Simulation summary

Cu2SiSe3 (space group Cc, monoclinic), elements: metals
functional: r²SCAN
energy of the cheapest swap of two unlike atoms: 1.73 eV

Cs2Pt3Se4 (space group Fmmm, orthorhombic), calculated at 300 K
functional: r2SCAN+rVV10
lattice thermal conductivity within one 100 nm grain (a): 2.2 W/(m K)
lattice thermal conductivity within one 100 nm grain (b): 2.1 W/(m K)
lattice thermal conductivity within one 100 nm grain (c): 0.35 W/(m K)

Pb2TaNbO7 (space group Amm2, orthorhombic)
functional: SCAN+rVV10
remark: doubtful: it includes the strain energy of another functional's geometry
energy of formation: -2.46 eV/atom

Na2CoGeO4 (space group Pc, monoclinic)
functional: r2SCAN+U
gap slope with pressure: 22.3 meV/GPa
calculated gap slope with log volume: -1.66 eV
calculated least direct gap slope with log volume: -2.11 eV
log moment slope with log volume: 0.01
hydrostatic bulk modulus: 74.3 GPa

Rb2K2ZnSb2 (space group R-3m, rhombohedral)
functional: r2SCAN+rVV10
nearest neighbours (Zn–Sb): 2.46 Å
nearest neighbours (K–Sb): 3.66 Å
nearest neighbours (Rb–Sb): 3.68 Å

Rb4LiCe3S8 (space group R-3m, rhombohedral)
functional: r2SCAN+rVV10
energy of formation: -1.87 eV/atom

NaYSn (space group P4/nmm, tetragonal)
functional: r²SCAN
density: 4.54 g/cm³
energy above competing phases: 67 meV/atom
cohesive energy: 3.36 eV/atom
states at Fermi level: 0.31 per eV per atom

LaY3Mg (space group C2/m, monoclinic)
functional: r²SCAN
shear modulus: 23.1 GPa
Young's modulus: 57.4 GPa
Poisson ratio: 0.24
density: 4.39 g/cm³
hydrostatic bulk modulus: 36.6 GPa
universal anisotropy index: 1.1

Fe2RuBr8 (space group C2/m, monoclinic)
functional: r2SCAN+U+rVV10
calculated band gap: 0.40 eV

Y2VRu5Si2 (space group P4/mbm, tetragonal), 99Ru Mössbauer parameters
functional: r²SCAN
mean isomer shift against Ru metal: -0.25 mm/s

zinc cyanamide (space group I-4m2, tetragonal)
functional: DD-r2SCANH with spin-orbit coupling
excess of the least direct gap over the band gap by DD-r2SCANH: 0.62 eV

Li16Ta2ON8 (space group R-3, rhombohedral), calculated at 300 K
functional: r²SCAN
cubic forces at classical thermal displacements percent of harmonic: 16
four phonon percent of heat carrying phonons scattering: 5
tunnelling percent of conductivity: 20

amorphous TaO (atomic ratio Ta:O = 28.6:71.4), substitutional Y impurity at the Ta site (Y_Ta)
functional: HSE06
remark: this method failed its lab check; a learned potential made the glass
standard deviation over sites of the transition level above valence band (0/-1): 0.15 eV
standard deviation over sites of the transition level above valence band (-1/-2): 0.25 eV
standard deviation over sites of the transition level above valence band (0/-2): 0.18 eV

Bi2O2Se (space group I4/mmm)
functional: PBEsol
calculated band gap: 0.44 eV

BaTiCuAs2 (space group I-4m2, tetragonal)
functional: r²SCAN
mean interband ε2 from 800 to 2500 nm: 5.7

Tl3AsS3 (space group Cm)
functional: r2SCAN+rVV10
volume: 28.8 Å³/atom
lab value: Tl3AsS3 (R3m): volume = 26.41 Å³/atom (diffraction)

Fm-3m NbC(100) on Fm-3m YH2(111)
functional: r2SCAN+rVV10
work of separation: 2.02 J/m²
shortest distance across: 2.05 Å
contact potential: 0.83 eV

Ca2Pt4P3 (space group I-4m2, tetragonal)
functional: PBEsol+SOC
superconducting gap: 2.9 meV
gap spread: 51 %
London penetration depth: 170 nm
coherence length: 3.7 nm
Sommerfeld coefficient with phonon enhancement: 72 mJ/(K² mol of formula units)
states of both spins at Fermi level: 0.64 per eV per atom

BaV6Se8 (space group R-3, rhombohedral)
functional: HSE06
calculated band gap: 0.28 eV

MnCoSi3 (space group P-4c2)
functional: r²SCAN
volume: 11.8 Å³/atom

Mg6Ga5Sn (space group Immm)
functional: r²SCAN
elastic constant (C44): 18.2 GPa
elastic constant (C55): 26.2 GPa
elastic constant (C66): 19.6 GPa

YBiIrO6 (space group P-31c, trigonal)
functional: r2SCAN shifted to the HSE06 gap
refractive index at long wavelengths: 3.36
electronic permittivity: 11.3
refractive index at 589 nm: 2.05
birefringence at long wavelengths: 0.176
birefringence at 589 nm: 0.067
onset of direct absorption at 1 per μm: 1.11 eV

LiMgAsO4(101) surface (space group Pnma, orthorhombic), outermost layer half a plane of Li, subsurface 2 O
functional: r²SCAN
calculated gap at face: 4.20 eV

SrSc3(BO3)4 (space group R32, rhombohedral)
functional: r²SCAN
elastic constant (C11): 266 GPa
elastic constant (C12): 134 GPa
elastic constant (C13): 94.9 GPa
elastic constant (C33): 149 GPa
elastic constant (C44): 45.1 GPa
elastic constant (C14): 28.5 GPa